First-principles data

## Nb6SI9 (space group P-1)
r²SCAN+rVV10 results
energy above the convex hull: 0.0 meV per atom
cohesion energy: 4.24 eV/atom
density: 5.70 g/cm³
ΔE_f with SOC: -0.682 eV/atom

## L10 VRh, shear strain of +2.25% between the [110] and [001] directions
r²SCAN+SOC results
density of states N(E) averaged over approximately E_F ± 0.2 eV: 1.041 states/eV per atom
average Fermi velocity: 4.508 10⁵ m/s
energy difference ΔE with respect to the unstrained lattice: 2.754 meV per atom
shear component of the stress tensor: 2.844 GPa

## SiS2-type beryllium dichloride
SCAN results
unit cell dimension a: 5.334 Å
b-axis lattice constant: 9.851 Å
lattice parameter c: 5.221 Å
expt.: a = 5.285, b = 9.807, c = 5.227 Å (diffraction, on the paper's own axes)

## W3Al (space group Cmcm)
DFT (r2SCAN) results
reflection dip wavelength λ_dip: 420 nm
reflectivity at the dip wavelength: 52 %

## Sc4Ir3Pt (space group R-3m)
DFT (r2SCAN) results
spectral reflectance R(λ) at 450 nm: 27 %
spectral reflectance R(λ) at 550 nm: 50 %
spectral reflectance R(λ) at 633 nm: 61 %
spectral reflectance R(λ) at 650 nm: 63 %

## triclinic HgRh(SO4)2 (space group P-1, #2)
DFT (r2SCAN) results
atomic volume: 13.5 Å^3/atom

## monoclinic La4InCl5 (lanthanum indium chloride) (space group C2/m, #12)
r²SCAN+rVV10 results
magnetization M: 0.00 Bohr magnetons per atom

## monoclinic intermetallic FeIr3 (space group C2/m, #12)
DFT (r2SCAN) results
V_zz(Fe): -1.26 ×10²¹ V/m²
asymmetry parameter η of the Fe EFG tensor: 0.45

## CrN(100) [Fm-3m]/Mg3NF3(100) [Pm-3m]
r²SCAN+rVV10 with HSE06 band edges results
valence-band offset (CrN minus Mg3NF3): 2.12 eV
conduction-band offset (CrN minus Mg3NF3): -1.74 eV

## monoclinic ordered PbZnS0.5Te1.5 (space group C2/m, #12)
DFT (r2SCAN) results
density: 6.380 g/cm³
average nearest-neighbor distance: 2.656 Å
unit cell dimension a: 18.59 Å
b-axis lattice constant: 4.273 Å
lattice parameter c: 6.744 Å
cell angle beta (conventional cell): 111.1 deg

## orthorhombic intermetallic CaMgAg (space group Pnma, #62)
DFT (r2SCAN) results
Drude plasma frequency: 4.8 eV
rms Fermi velocity: 0.65 ×10⁶ m/s
electronic density of states N(E_F) for both spin directions: 0.51 per eV per atom
Eliashberg coupling constant λ: 0.24
transport e-ph coupling strength (λ_tr): 0.24
median phonon energy weighted by α_tr²F(ω)/ω: 15 meV

## triclinic ordered CaZr0.5Ti0.5SiO5 (space group P-1, #2), CB electrons
r²SCAN + spin-orbit coupling results
remark: The electrons are so heavy that they may hop rather than move in bands, which the calculation assumes
maximum S²σ/τ at room temperature: 11 ×10¹⁰ W/(m K² s)
maximum S²σ/τ at 600 K: 10 ×10¹⁰ W/(m K² s)
maximum S²σ/τ at 900 K: 9.3 ×10¹⁰ W/(m K² s)